monoclinic AgAuS [P2<sub>1</sub>/m, No. 11], +2% equibiaxial strain in (100) by SevenNet-l3i5+D3(BJ) (machine-learned potential) (remark: without LO-TO splitting) -> ω<sub>max</sub>(Γ) 323 cm⁻¹
Cs2Sn2Cl5I [Amm2], +1% biaxial strain in the (001) plane by r²SCAN (remark: without LO-TO splitting) -> ω<sub>max</sub>(Γ) 263 cm⁻¹
Fr2NaGaF6 [Fm-3m] by LDA+SOC (remark: without LO-TO splitting) -> ω<sub>max</sub>(Γ) 490 cm⁻¹
rhombohedral K<sub>4</sub>ZnP<sub>2</sub> [R-3m, No. 166] by r2SCAN+rVV10 (remark: without LO-TO splitting) -> ω<sub>max</sub>(Γ) 423 cm⁻¹; vs measured: highest zone-centre phonon 415 cm⁻¹ (powder, far-infrared absorption)
Li4SSe [P4/mmm] by GGA-PBEsol (remark: without LO-TO splitting) -> ω<sub>max</sub>(Γ) 484 cm⁻¹
trigonal BaZnO<sub>2</sub> [P3<sub>1</sub>21, No. 152], under uniaxial strain of -2.4% in the [0001] direction by r²SCAN (remark: without LO-TO splitting) -> ω<sub>max</sub>(Γ) 630 cm⁻¹
Sn2ZnN [C2/m] by PET-MAD-S 1.6 (machine-learned potential) (remark: without LO-TO splitting) -> ω<sub>max</sub>(Γ) 175 cm⁻¹
rhombohedral KTlI<sub>2</sub> [R3m, No. 160], uniaxial [11-20] strain of +4.5%, laterally clamped by GGA-PBEsol (remark: without LO-TO splitting) -> ω<sub>max</sub>(Γ) 100 cm⁻¹